{"formula": "As2GaN2Sb3", "sg": "Cmm2", "xc": "PBEsol", "lowest optical phonon at the zone centre (negative if imaginary) [cm⁻¹]": -108.2}
{"formula": "CdPtF6", "sg": "R-3", "case": "at 300 K", "xc": "r2SCAN", "median free path (heat carriers) [nm]": 15, "median speed (heat carriers) [km/s]": 2.5, "median lifetime (heat carriers) [ps]": 6.8}
{"formula": "O2Te", "sg": "Fdd2", "case": "C_O center", "xc": "r²SCAN with HSE06 band edges", "zero phonon line (electron capture at charge +1) [eV]": 2.35, "relaxation energy (electron capture at charge +1) [eV]": 0.66, "mean phonon energy (electron capture at charge +1) [meV]": 56, "classical barrier to nonradiative capture (electron capture at charge +1) [eV]": 1.08, "emission peak if radiative (electron capture at charge +1) [eV]": 1.69, "emission width at 300 K (electron capture at charge +1) [eV]": 0.51}
{"formula": "R-3m CdCl2(0001) on P-3m1 AgScSe2(10-10)", "xc": "r²SCAN+rVV10 with HSE06 band edges", "valence offset (film less substrate) [eV]": -3.10, "conduction offset (film less substrate) [eV]": 0.412}
{"formula": "amorphous Sn–Se (14 at.% Sn and 86 at.% Se)", "xc": "r²SCAN with HSE06's shift", "remark": "a learned potential made the glass", "refractive index at 1550 nm": 2.804}
{"formula": "C10H14LiN5O3", "sg": "P-1", "xc": "r²SCAN+rVV10", "hole mass (at 12° from [111]) [m_e]": 11, "hole mass (at 16° from [01−1]) [m_e]": 16, "hole mass (at 8° from [1−1−1]) [m_e]": 32}
{"formula": "K3In(AsO4)2", "sg": "C2/m", "xc": "r²SCAN + SOC", "valence spin splitting [meV]": 0.00, "valence spin splitting coefficient α [eV Å]": 0.00, "conduction spin splitting [meV]": 0.00, "conduction spin splitting coefficient α [eV Å]": 0.00}
{"formula": "hexagonal Pt2Si3(10-10) on cubic MgS(100)", "xc": "r²SCAN+rVV10", "remark": "this method failed a lab check: work of separation", "work of separation [J/m²]": 0.66}
{"formula": "3R-NbS2", "sg": "R3m", "xc": "GFN1-xTB (tight binding)", "remark": "doubtful: it relaxed to a cell whose proportions differ from the given one's by over 8%", "elastic constant C44 [GPa]": -18.64}
{"formula": "CaSc2HfS6", "sg": "R3", "xc": "r2SCAN", "quadrupole coupling size (Hf) [MHz]": 38.7, "highest NQR line (Hf) [MHz]": 8.28}
{"formula": "BMg3N3", "sg": "P4/mmm", "case": "Si_B center", "xc": "HSE06", "remark": "further charges may be stable", "transition level above valence band (-1/-2) [eV]": 1.06, "transition level below conduction band (-1/-2) [eV]": 0.20}
{"formula": "Mg4In5Ga", "sg": "P-1", "case": "(001) surface, 13.5 Å film", "xc": "HSE06", "remark": "doubtful: it includes the strain energy of another functional's geometry", "surface energy [J/m²]": 0.61}
{"formula": "FeHfMnNb", "sg": "F-43m", "xc": "r2SCAN", "plasma frequency [eV]": 2.48, "rms Fermi velocity [×10⁵ m/s]": 3.22, "resistivity times mean free path [×10⁻¹⁶ Ω m²]": 28.2}
{"formula": "C2Y3", "sg": "R-3c", "xc": "r2SCAN", "states at the Fermi level per eV per atom of its element (Y 4d)": 0.45, "states at the Fermi level per eV per atom of its element (C 2p)": 0.21}
{"formula": "TaZr", "sg": "P4/nmm", "xc": "HSE06", "elastic constant C13 [GPa]": 94.81, "elastic constant C33 [GPa]": 165.0, "elastic constant C44 [GPa]": 59.75, "Poisson's ratio (Hill average)": 0.305, "longitudinal speed of sound in a polycrystal [km/s]": 4.246, "transverse speed of sound in a polycrystal [km/s]": 2.247}
{"formula": "CIr6Sc2", "sg": "Fm-3m", "xc": "r2SCAN", "interband ε2 (0.5 eV)": 13, "interband ε2 (0.75 eV)": 27, "interband ε2 (1 eV)": 27, "interband ε2 (1.25 eV)": 28, "interband ε2 (1.5 eV)": 19, "interband ε2 (2 eV)": 21}
{"formula": "HgCd5O6", "sg": "C2/m", "xc": "r2SCAN", "permittivity at 633 nm (ε1)": 7.3, "permittivity at 633 nm (ε2)": 2.5}
{"formula": "CuF4Na", "sg": "P2_1/c", "xc": "r2SCAN", "electrons per atom (filled shells, Cu 3d)": 8.8, "band centre from the valence band top (filled shells, Cu 3d) [eV]": -2.38, "electrons per atom (filled shells, F 2p)": 5.6, "band centre from the valence band top (filled shells, F 2p) [eV]": -2.45}
{"formula": "C2N5Nb6Zr", "sg": "Imm2", "xc": "TM", "density of states within about 0.4 eV of the Fermi level [states/eV per atom]": 0.425}
{"formula": "Ag5IO6", "sg": "R-3c", "case": "at the r2SCAN geometry", "xc": "LAK", "calculated band gap [eV]": 0.48, "observed": "band gap = 1.4 eV (optical)"}
{"formula": "LaNiZnN", "sg": "P4/nmm", "xc": "r2SCAN", "interband ε2 (3 eV)": 6.5, "interband ε2 (5 eV)": 5.4}
{"formula": "Mg2O8P2Sr", "sg": "P-3", "xc": "r2SCAN", "hole mass (in the ab plane) [m_e]": 27, "hole mass (along c) [m_e]": 4.1}
{"formula": "Ba5O6Sr", "sg": "C2/m", "case": "Vac_Ba center, 4g site at (0, 0.34, 0), under growth conditions most favorable to the defect", "xc": "r²SCAN with HSE06 band edges", "remark": "further charges may be stable", "formation energy with Fermi level at valence band top (charge -1) [eV]": 2.98, "formation energy with Fermi level at valence band top (charge -2) [eV]": 3.67}
{"formula": "HfNTi", "sg": "P3m1", "case": "(11-20) facet, film 9.3 angstroms in thickness", "xc": "HSE06", "remark": "doubtful: it includes the strain energy of another functional's geometry", "surface energy [J/m²]": 2.34}
{"formula": "CdSnSrZn2", "sg": "Imm2", "xc": "N12", "calculated band gap [eV]": 0.00}
{"formula": "Ruddlesden–Popper BaIn2La2O7", "xc": "r2SCAN", "rms displacement along one axis at 298 K (Ba) [Å]": 0.096, "rms displacement along one axis at 298 K (La) [Å]": 0.073, "rms displacement along one axis at 298 K (In) [Å]": 0.065, "rms displacement along one axis at 298 K (O) [Å]": 0.100}
{"formula": "ordered Hf1.5Ti0.5CSb", "sg": "P3m1", "xc": "r2SCAN", "permittivity at 633 nm (ε1)": -5.0, "permittivity at 633 nm (ε2)": 16}
{"formula": "Co2CuHf", "sg": "P4/mmm", "xc": "MACE-MPA-0 (machine-learned potential)", "lowest optical phonon at the zone centre (negative if imaginary) [cm⁻¹]": 138.3}
{"formula": "O19Ta6Te2", "sg": "P6_3/m", "case": "Te_i center", "xc": "r²SCAN+rVV10 with HSE06 band edges", "remark": "further charges may be stable", "unpaired electrons (charge +4)": 0.00, "unpaired electrons (charge +2)": 0.00, "unpaired electrons (charge -1)": 1, "unpaired electrons (charge -2)": 0.00}
{"formula": "Cd2CuISe2", "sg": "P3m1", "case": "temperature: 300", "xc": "Boltzmann equation in PET-MAD, on a structure that the potential relaxed and DFT didn't", "mean lattice thermal conductivity at 300 K by the Boltzmann equation in a learned potential [W/(m K)]": 2.30, "lattice thermal conductivity in its best direction at 300 K by the Boltzmann equation in a learned potential [W/(m K)]": 2.49, "lattice thermal conductivity in its worst direction at 300 K by the Boltzmann equation in a learned potential [W/(m K)]": 1.93, "ratio of the best direction's lattice thermal conductivity to the worst's at 300 K by the Boltzmann equation in a learned potential": 1.29, "mean lattice thermal conductivity with one isotope of each element at 300 K by the Boltzmann equation in a learned potential [W/(m K)]": 2.32, "mean width of the phonons, as a share of their frequency, at 300 K by the Boltzmann equation in a learned potential [%]": 6.14}
{"formula": "IrNi3Te8", "sg": "C2/m", "xc": "r²SCAN+rVV10", "volume [Å³ per atom]": 23.2}
{"formula": "Ca2O6TaV", "sg": "P2_1/c", "xc": "r²SCAN+U", "Curie Weiss temperature [K]": -14}